DFT results

K4Co(PO4)2 (space group #12)
functional: HSE06
calculated least direct gap: 4.62 eV

hexagonal InGaO3 (space group P63/mmc), Te substituting for Ga, 12.5% Te
functional: DD-RSH-CAM
calculated gap between filled and empty levels: 0.000 eV

Y2GeO5 (space group #36), +2% isotropic strain within the (001) plane
functional: r²SCAN
lowest optical phonon at the zone centre (negative if imaginary): 86.72 cm⁻¹
mean electronic relative permittivity: 3.692
long-wavelength refractive index (mean over directions): 1.921
experiment: unstrained Y2GeO5 (phase not stated): refractive index = 1.848

CeGdZn2As2O2 (space group #99)
functional: r2SCAN shifted to the HSE06 gap
refractive index at long wavelengths: 2.85
electronic permittivity: 8.12
refractive index at 589 nm: 3.14
birefringence at long wavelengths: 0.152
birefringence at 589 nm: 0.074
onset of direct absorption at 1 per μm: 1.52 eV

Ca5Ag3/Ge(111)
functional: r²SCAN
interface energy: -0.25 J/m²

Ti2Si (space group I4/mcm)
functional: r²SCAN
energy of formation: -0.7 eV/atom

UI3Br (space group Cmcm)
functional: r2SCAN+rVV10
sizes of spin moments (with spin-orbit coupling, U): 1.85 μB

LaCuAu4Al2 (space group #166)
functional: r²SCAN
resistivity times mean free path along worst axis: 32.9 ×10⁻¹⁶ Ω m²

Hf2Sn (space group #62)
functional: r²SCAN
states at the Fermi level: 0.65 per eV per atom

SrPtCuZn (space group R3m), +2.4% uniaxial strain along [1-100], other dimensions held
functional: HSE06
density of states within about 0.2 eV of the Fermi level: 0.358 states/eV per atom
mean Fermi velocity: 7.219 10⁵ m/s
energy relative to the unstrained cell: 4.563 meV/atom
uniaxial stress, positive in tension: 2.743 GPa

orthorhombic MgSiN2
functional: r2SCAN+D4
static permittivity: 8
experiment: static permittivity = 9.5 (powder)

K3RbAuBr2Cl (space group Pm)
functional: HLE17
mean electron mass: 0.86 m_e

HfS2 (space group #194), p-type carriers
functional: HSE06+SOC
Seebeck coefficient at 600 K (doping 1e+18 per cm³): 684 μV/K
Seebeck coefficient at 600 K (doping 1e+19 per cm³): 486 μV/K
Seebeck coefficient at 600 K (doping 1e+20 per cm³): 291 μV/K
Seebeck coefficient at 600 K (doping 1e+21 per cm³): 108 μV/K

CuTcCl6 (space group #12)
functional: r2SCAN+rVV10 shifted to the HSE06 gap
refractive index at long wavelengths: 2.16
electronic permittivity: 4.65
refractive index at 589 nm: 2.39
birefringence at long wavelengths: 0.128
birefringence at 589 nm: 0.202
onset of direct absorption at 1 per μm: 2.17 eV

PdSi on Ga2AsSb(110)
functional: r2SCAN with HSE06 band edges
remark: this method failed a lab check: a barrier's change between two contacts on one III–V crystal; this method failed a lab check: a barrier's change between two nitrides or other such compounds on Si or Ge
electron barrier: 0.21 eV
hole barrier: 0.20 eV

ScZr4Co5 (space group P4/mmm), (101) surface, 9.2 Å film
functional: HSE06
remark: doubtful: it includes the strain energy of another functional's geometry
surface energy: 2.3 J/m2

BaYSe2 (space group R-3m)
functional: r2SCAN+rVV10
bulk modulus: 61 GPa

K2ZrTaN6 (space group #123), ordered P4/mmm structure with 67% unlike-atom pairs
functional: r²SCAN
density: 4.806 g/cm³
mean distance to the nearest neighbour: 2.247 Å

β-LaYbS3
functional: r2SCAN+rVV10
energy of formation: -2.3 eV/atom

RaPuS3 (space group #62)
functional: r2SCAN+rVV10
site moments (Pu): 3.97 μB

Ga2Te3 (space group #9), Si on the Ga site, Wyckoff position 4a at (0.03, 0.25, 0.5), chemical potentials most favourable to the defect
functional: r2SCAN+rVV10 with HSE06 band edges
remark: further charges may be stable
formation energy with Fermi level in mid gap: 0.81 eV

Mg2GdLi (space group #139)
functional: PBEsol
density of states within about 0.4 eV of the Fermi level: 1.357 states/eV per atom
largest spin moment on one atom: 6.975 μB
shear modulus (Hill average): 11.08 GPa
Young's modulus (Hill average): 29.67 GPa
highest zone-centre vibration of the computed cell: 274.1 cm⁻¹
Poisson's ratio (Hill average): 0.340

La2Al2Sn (space group #63)
functional: r²SCAN
resistivity times mean free path along worst axis: 279 ×10⁻¹⁶ Ω m²

Sc3In3ZrSe8 (space group #166), Nb on the Zr site, in the growth regime where the defect forms most readily
functional: r2SCAN+rVV10 with HSE06 band edges
remark: further charges may be stable
formation energy with Fermi level at valence band top (charge -1): 1.03 eV
formation energy with Fermi level at valence band top (charge -2): 1.23 eV